Simulation summary

Crystal	Symmetry	Case	Method	Cell volume per atom [Å³ per atom]	measured
zinc-blende InP	No. 216	uniaxially strained by -2.4% along [110]	TPSS	26.0	unstrained InP (F-43m): volume 25.03 Å³/atom (diffraction)
CsRb2BN2	P42/mnm	-	r2SCAN+rVV10	22.9	-
cubic Cu	No. 225	biaxially strained by -0.75% in the (001) plane	SevenNet-0 (machine-learned potential)	11.7	unstrained Cu (Fm-3m): volume 11.58 Å³/atom (diffraction)
trigonal MnSb₂Se₄	No. 164	-	r2SCAN+rVV10	26.7	-
cubic perovskite BaBiO₃	-	-	HSE06	16.5	BaBiO3 (C2/m): volume 16.35 Å³/atom (diffraction)
β-tin Si	I41/amd	-	rSCAN	15.2	Si (Fd-3m): volume 20.02 Å³/atom (298 K, diffraction)
bct In	-	biaxially strained by +1.5% in the (001) plane	AM05	26.1	unstrained In (I4/mmm): volume 25.49 Å³/atom (diffraction)
cubic NaPF₆	No. 225	biaxially strained by +3% in the (001) plane	PBEsol	15.9	unstrained NaPF6 (Fm-3m): volume 13.79 Å³/atom (diffraction)